{"formula": "Ni2CaAs2", "sg": "No. 129", "case": "-4.5% (001) biaxial strain, out-of-plane dimension fixed", "xc": "PBEsol+DMFT", "γel [mJ/(mol K²)]": 7.200, "measured": "Ni2CaAs2 (I4/mmm): Sommerfeld coefficient 9.3 mJ/(mol K²) (from 2 to 10 K, from the heat capacity, on a single crystal)"}
{"formula": "Cu3Ni3Sn2", "sg": "P-6m2", "case": "1 + 1 superlattice", "xc": "PBEsol+DMFT", "γel [mJ/(mol K²)]": 11.856}
{"formula": "GaAuTi", "sg": "No. 187", "xc": "PBEsol+DMFT", "γel [mJ/(mol K²)]": 7.092}
{"formula": "Co3Cr2VTa6", "sg": "No. 71", "xc": "PBEsol+DMFT", "γel [mJ/(mol K²)]": 46.09}
{"formula": "Ni4W", "sg": "No. 139", "case": "cell parameters taken from WRh4", "xc": "PBEsol+DMFT", "γel [mJ/(mol K²)]": 41.770}
{"formula": "Au2Pt3", "case": "film, in (0001) orientation,, t_film ≈ 12 Å, surface ∥ parent {111}_cubic, outermost Pt → Pd", "xc": "PBEsol+DMFT", "γel [mJ/(mol K²)]": 9.970}
{"formula": "SnInNi", "sg": "No. 46", "case": "cell parameters taken from AgInSn", "xc": "PBEsol+DMFT", "γel [mJ/(mol K²)]": 6.843}
{"formula": "Ni2VHfGe2", "sg": "No. 25", "case": "(1+1) SL", "xc": "PBEsol+DMFT", "γel [mJ/(mol K²)]": 16.482}
{"formula": "Ru3TaO8", "sg": "No. 148", "xc": "PBEsol+DMFT", "γel [mJ/(mol K²)]": 121.4}
{"formula": "BiIn2Ni3", "sg": "No. 187", "xc": "PBEsol+DMFT", "γel [mJ/(mol K²)]": 6.312}
{"formula": "AlTi2TaB", "sg": "No. 123", "xc": "PBEsol+DMFT", "γel [mJ/(mol K²)]": 8.125}
{"formula": "PtNi2Te3SeS2", "sg": "P1", "xc": "PBEsol+DMFT", "γel [mJ/(mol K²)]": 9.297}
{"formula": "L12 Co3Pt", "case": "under biaxial strain of -1.6% in the (110) plane", "xc": "PBEsol+DMFT", "γel [mJ/(mol K²)]": 54.20}
{"formula": "CuRh3Y2", "sg": "No. 166", "xc": "PBEsol+DMFT", "γel [mJ/(mol K²)]": 12.552}
{"formula": "Ni3Mg2Si Laves phase", "case": "-3% axial strain in the [0001] direction", "xc": "PBEsol+DMFT", "γel [mJ/(mol K²)]": 6.078}
{"formula": "Hf2Fe2Zn", "sg": "Immm", "xc": "PBEsol+DMFT", "γel [mJ/(mol K²)]": 13.385}
{"formula": "PdCo", "sg": "No. 164", "xc": "PBEsol+DMFT", "γel [mJ/(mol K²)]": 41.26}
{"formula": "NbGa", "sg": "Cmcm", "case": "-1.5% biaxial strain in the (010) plane", "xc": "PBEsol+DMFT", "γel [mJ/(mol K²)]": 1.332}
{"formula": "PbTi2Zr2Sb", "sg": "No. 107", "xc": "PBEsol+DMFT", "γel [mJ/(mol K²)]": 15.330}
{"formula": "SrCoSi", "sg": "P4/nmm", "xc": "PBEsol+DMFT", "γel [mJ/(mol K²)]": 4.248}
{"formula": "1T-molybdenum disulfide (MoS2)", "sg": "No. 164", "case": "pressure: 2 GPa", "xc": "PBEsol+DMFT", "γel [mJ/(mol K²)]": 2.751}
{"formula": "Nb2Sc5O12", "sg": "No. 12", "case": "under biaxial strain of -0.5% in the (100) plane", "xc": "PBEsol+DMFT", "γel [mJ/(mol K²)]": 2.98}
{"formula": "SnV4C2Se(11-20)", "sg": "No. 187", "case": "slab thickness = 4.6 Å", "xc": "PBEsol+DMFT", "γel [mJ/(mol K²)]": 14.288}
{"formula": "Cr2Sr3O8(100)", "sg": "No. 5", "case": "slab thickness = 12.9 Å", "xc": "PBEsol+DMFT", "γel [mJ/(mol K²)]": 79.26}
{"formula": "Cu4BeS5", "sg": "No. 160", "case": "+1% (11-20) biaxial strain, out-of-plane dimension fixed", "xc": "PBEsol+DMFT", "γel [mJ/(mol K²)]": 14.98}
{"formula": "VTi2Hf2Se10", "sg": "No. 12", "xc": "PBEsol+DMFT", "γel [mJ/(mol K²)]": 45.47}
{"formula": "Au3CuNi8", "sg": "No. 187", "case": "pressure: 6 GPa", "xc": "PBEsol+DMFT", "γel [mJ/(mol K²)]": 126.2}
{"formula": "TaMn2Ga", "sg": "P4/mmm", "xc": "PBEsol+DMFT", "γel [mJ/(mol K²)]": 62.32}
{"formula": "PtSnV2Se8", "sg": "C2/m", "xc": "PBEsol+DMFT", "γel [mJ/(mol K²)]": 63.96}
{"formula": "L12 Co3V(111)", "case": "slab thickness = 6.0 Å", "xc": "PBEsol+DMFT", "γel [mJ/(mol K²)]": 27.364}
{"formula": "VMo2S3Se3", "sg": "No. 8", "xc": "PBEsol+DMFT", "γel [mJ/(mol K²)]": 13.725}
{"formula": "NbTiO4", "sg": "No. 12", "xc": "PBEsol+DMFT", "γel [mJ/(mol K²)]": 6.414}